Calculations on VMn2B3 (No. 63) with r2SCAN meta-GGA yield a formation energy of -0.57 eV per atom.
Calculations on CsBa2InPa2O9 (No. 164) with r2SCAN meta-GGA yield a formation energy of -3.19 eV per atom.
With r2SCAN meta-GGA, we obtain for Co2InSe4 (No. 111) a formation energy of -0.37 eV per atom.
With r2SCAN meta-GGA, we obtain for LiOsB (Fdd2) (no spin) a formation energy of -0.20 eV per atom.
With r2SCAN meta-GGA, we obtain for CeIrSi (No. 198) a formation energy of -1.04 eV per atom.
As measured, BiSI (Pnma) has a formation enthalpy of -121.7 kJ/mol (powder, 298 K, EMF of concentration cells). Calculations on BiSI (I41md) with r2SCAN+rVV10 yield a formation energy of -0.46 eV per atom.
With r2SCAN meta-GGA, we obtain for LiAg3 (No. 194) a formation energy of -0.11 eV per atom.
With DFT (PBE), we obtain for TaVWC2 (R3m) a formation energy of -0.38 eV per atom.
Measurements on CaAl2 (Fd-3m) find a formation enthalpy of -100 kJ/mol. Calculations on C15 CaAl2 (Fd-3m) with r2SCAN meta-GGA yield a formation energy of -0.36 eV per atom.
Calculations on PCl9 (Imm2) with r2SCAN+D4 yield a formation energy of -0.55 eV per atom.
With r2SCAN+rVV10, we obtain for AgBe2AlTe4 (I-4) a formation energy of -0.40 eV per atom.
With r2SCAN meta-GGA, we obtain for Co3Ge (No. 194) a formation energy of 0.07 eV per atom.
With DFT (PBEsol), we obtain for ordered Sc0.5Al0.5N (No. 166) a formation energy of -1.66 eV per atom.
Calculations on ordered Cd0.5Zn0.5S (No. 156) with r2SCAN+D3(BJ) yield a formation energy of -0.88 eV per atom.
Calculations on Na2Au3Sn (R-3m) with r2SCAN meta-GGA yield a formation energy of -0.35 eV per atom.
Calculations on Nb5MoN6 (P-6m2) with PET-MAD-S 1.6 (machine-learned potential) yield a formation energy of -1.14 eV per atom.
With r2SCAN+D4, we obtain for AuSbS (No. 29) a formation energy of -0.14 eV per atom.
When (NaPO3)3 (Pnma) is measured, the formation enthalpy is -873 kcal/mol, or -2.52 eV/atom (298 K). Calculations on sodium metaphosphate (No. 4) with r2SCAN+rVV10 yield a formation energy of -2.39 eV per atom.
With r2SCAN+rVV10, we obtain for RbNbMoO4 (No. 6) (no spin) a formation energy of -2.39 eV per atom.
Calculations on Si6IBr2 (No. 12) with r2SCAN+D4 yield a formation energy of -0.26 eV per atom.
With rSCAN, we obtain for ordered PbCdSeTe0.5S0.5 (No. 6) (1 + 1 superlattice) (remark: doubtful: it includes the strain energy of another functional's geometry) a formation energy of -0.58 eV per atom.
With r2SCAN meta-GGA, we obtain for TiTaH7As4O18 (No. 1) a formation energy of -1.57 eV per atom.
With WC, we obtain for Pb2SnSe2Te (No. 139) (remark: doubtful: it includes the strain energy of another functional's geometry) a formation energy of -0.43 eV per atom.
Calculations on caesium tetraiodoaluminate (No. 11) with r2SCAN+rVV10 yield a formation energy of -1.17 eV per atom.
With DFT (PBE), we obtain for FeHfTaO6 (No. 102) a formation energy of -2.55 eV per atom.
Calculations on TbNi2B2C (No. 139) with r2SCAN meta-GGA yield a formation energy of -0.57 eV per atom.
Experiment gives ScAs (Fm-3m) a formation enthalpy of -65.2 kcal/mol, or -1.41 eV/atom (NaCl structure). Calculations on rocksalt scandium monoarsenide with r2SCAN meta-GGA yield a formation energy of -1.59 eV per atom.
Calculations on CaMg2Sb2 (P-3m1) with r2SCAN meta-GGA yield a formation energy of -0.89 eV per atom.
With DFT (PBE), we obtain for ErNi9Al2 (P4/mmm) a formation energy of -0.38 eV per atom.
With r2SCAN+rVV10, we obtain for Cs2Rh3Nb3Te12 (No. 6) a formation energy of -0.62 eV per atom.
With r2SCAN meta-GGA, we obtain for LaNi5Sn (No. 194) a formation energy of -0.28 eV per atom.
Calculations on Ba2CuSe (No. 63) with r2SCAN meta-GGA yield a formation energy of -1.14 eV per atom.